Calculated properties

monoclinic Zr5Ni (space group Cm); r²SCAN; Zr 4d orbital occupancy per atom: 3.1; occupied Zr 4d band center relative to the Fermi level: -1.52 eV; Ni 3d orbital occupancy per atom: 8.8; occupied Ni 3d band center relative to the Fermi level: -2.41 eV
α-quartz GeO2 (space group P3121), vacancy of Ge next to a vacancy of O; HSE (remark: the host may rearrange around v_Ge–v_O(0); v_Ge–v_O(0) may not be converged; v_Ge–v_O can rearrange into a lower defect; v_Ge can rearrange into a lower defect); binding energy E_b for E_F at midgap (positive if bound): 3.80 eV; binding energy E_b for neutral defects (positive if bound): 3.80 eV
tetragonal BaCu4TiO(PO4)4 (space group P4212); HSE; ε_∞: 3.15; index of refraction (n): 1.77; linear birefringence: 0.007; electronic zero-frequency reflectivity R(0): 0.078; electronic polarisability: 32.8 Å³ per formula unit
orthorhombic V11Ge8 (space group Pnma); r²SCAN (remark: the magnetic order is undecided); magnetic moment per atom: 0.00 μ_B/atom
rhombohedral PbNb2O6 (space group R3m); r2SCANh (remark: without LO-TO splitting); top zone-centre optical mode: 937 cm⁻¹
orthorhombic NbF5 (space group Pmc21); r2SCAN+rVV10 shifted to the HSE06 gap; direct-transition absorption onset at α = 1 × 10⁴ cm⁻¹: 7.21 eV; computed onset–gap separation (E_onset − E_gap): 0.08 eV; direct-transition absorption onset at α = 10 × 10⁴ cm⁻¹: 7.78 eV; direct-transition absorption coefficient α(589 nm): 0.00 per μm; theoretical maximum power conversion efficiency of a 0.5 μm thick solar cell from direct absorption: 0.0 %
amorphous 58SnO2-42ZnO (mol%); r2SCAN+rVV10 (remark: a learned potential made the glass); harmonic lattice specific heat C_V at 100 K: 0.179 J/(g K); harmonic lattice specific heat C_V at 150 K: 0.262 J/(g K); harmonic lattice specific heat C_V at 200 K: 0.326 J/(g K); harmonic lattice specific heat C_V at 250 K: 0.373 J/(g K); harmonic lattice specific heat C_V at 300 K: 0.408 J/(g K); harmonic lattice specific heat C_V at 400 K: 0.452 J/(g K)
hexagonal La3CuSiS7 (space group P63), at T = 300 K; r²SCAN; force from third-order IFCs as % of that from second-order IFCs at classical thermal displacements: 17; four-phonon scattering as a percentage of all scattering of heat-carrying phonons: 4; off-diagonal contribution to lattice thermal conductivity in percent: 6
orthorhombic CsErZnTe3 (space group Cmcm), after r2SCAN+rVV10 structural relaxation; an optimally tuned hybrid (remark: 4f levels left out); computed minimum direct band gap: 2.68 eV; vs measured: band gap = 2.12 eV (orthorhombic, approximate)
tetragonal BaSrCd2Sb4 (space group P4mm), (3,3) superlattice; r²SCAN; volumetric mass density: 6.204 g/cm3; average nearest-neighbor distance: 3.158 Å; a-axis length: 4.551 Å; length of lattice vector c: 36.33 Å; average distance between Ba and its 12 nearest neighbours: 3.773 Å; average distance between Sr and its 12 nearest neighbours: 3.646 Å
rhombohedral CaSc2ZrO6 (space group R-3); SevenNet-0 (machine-learned potential) (remark: without LO-TO splitting); top zone-centre optical mode: 592 cm⁻¹
triclinic RaMnP2O7 (space group P-1); HSE; computed band gap: 5.37 eV
tetragonal Gd2ReO5 (space group P4/n); r²SCAN; conduction-band density-of-states effective mass: 1.2 m_0; N_C (300 K): 3.2e+19 cm^-3; CB1–CB2 separation within the CBM spin channel: 0.21 eV; effective hole mass: 2.7 m_0; hole density-of-states effective mass: 4.5 m_0; effective density of states at the valence band edge at 300 K: 2.4e+20 cm^-3
trigonal Al3NTe3 (space group P-3m1); r2SCAN+rVV10; volumetric mass density: 4.53 g/cm3; energy relative to the most stable decomposition products: 313 meV atom⁻¹; energy of cohesion: 3.90 eV atom⁻¹
Mg3La3Au2In (space group P-62m), (10-10) surface, 19.6 Å film; r²SCAN; average nearest-neighbor distance: 2.985 Å; vertical distance between the film's topmost and bottommost nuclei: 18.73 Å; shortest interatomic distance d_min: 2.767 Å
orthorhombic Mo3WN2 (space group Pmm2), uniaxially strained by +2% along [001]; PET-OMat-S (machine-learned potential); minimum optical phonon frequency ω_min at the Γ point (imaginary modes negative): 120.7 cm⁻¹
Y2PtN2 (space group I4/mmm); MACE-MPA-0 (machine-learned potential); B_0: 115 GPa
monoclinic CuNiP2O7 (space group C2), at T = 300 K; r2SCAN+U; frequency at which the normalised accumulated lattice thermal conductivity for 100 nm crystallites reaches 50%: 163 cm⁻¹; frequency at which the normalised accumulated lattice thermal conductivity for 100 nm crystallites reaches 90%: 386 cm⁻¹
tetragonal Sc3CoIn2 (space group P4/mmm), (110) in-plane biaxial strain of -2.4%; GGA-PBEsol; magnetic moment per atom: 0.06 μ_B/atom
monoclinic SrAgRu2O8 (space group C2/m); r²SCAN; DOS at E_F: 0.45 per eV per atom
monoclinic Cu2BS3 (space group Cc), at T = 600 K; r²SCAN; 50% quantile of the κ_L-weighted phonon frequency distribution: 52 cm⁻¹; 90% quantile of the κ_L-weighted phonon frequency distribution: 81 cm⁻¹
ScSeS (space group C2/m); r²SCAN; m_h* along b: 0.29 m_0; effective mass of holes at 22° to the ab-plane normal: 0.54 m_0; hole effective mass at 3° from [10−1]: 2.3 m_0
trigonal K3V3O8(0001) (space group P-3m1); r²SCAN; surface energy σ: 0.41 J/m2
α-NaFeO2 (space group R-3m); r2SCAN + spin-orbit coupling; magnetic anisotropy energy density: -1.35 MJ/m³; E_MAE: -0.36 meV per magnetic atom
tetragonal TmOI (space group P4/nmm); r2SCAN+rVV10; average on-site IFC (Tm): 220 N/m; average on-site IFC (O): 209 N/m; average on-site IFC (I): 57 N/m
monoclinic Ti2WMoC4(010) (space group C2/m), 7.6 Å thick film; r²SCAN; WF: 4.02 eV
monoclinic Cd4Hg2S3Te3 (space group Cm); HISS; computed band gap: 0.94 eV
hexagonal EuAgSb (space group P63/mmc); r2SCAN+rVV10; atomic volume: 26.4 Å^3/atom; vs measured: volume = 27.03 Å³/atom (diffraction)
ilmenite-type CaSnO3, (0001) in-plane biaxial strain of +2%; r²SCAN (remark: without LO-TO splitting); top zone-centre optical mode: 603 cm⁻¹
orthorhombic Cu2Au3Al2 (space group Immm); r²SCAN; bandwidth of hyperbolic dispersion: 0.00 eV; mean imaginary dielectric constant ε₂ due to interband transitions at wavelengths of 800 to 2500 nm: 31
β-TeO2, nitrogen at the oxygen position (N_O), 8c site at fractional coordinates (0.14, 0.17, 0.97), growth optimized for forming this defect; r2SCAN+rVV10 with HSE06 band edges; formation energy in the +1 charge state with the Fermi level at the valence band maximum: 2.81 eV; formation energy in the 0 charge state with the Fermi level at the valence band maximum: 3.68 eV; formation energy in the -1 charge state with the Fermi level at the valence band maximum: 4.68 eV
Ta2NbRh9 (space group P4/mmm); r²SCAN; Ta 5d orbital occupancy per atom: 3.7; occupied Ta 5d band center relative to the Fermi level: -3.37 eV; Nb 4d orbital occupancy per atom: 4.0; occupied Nb 4d band center relative to the Fermi level: -3.24 eV; Rh 4d orbital occupancy per atom: 8.2; occupied Rh 4d band center relative to the Fermi level: -3.07 eV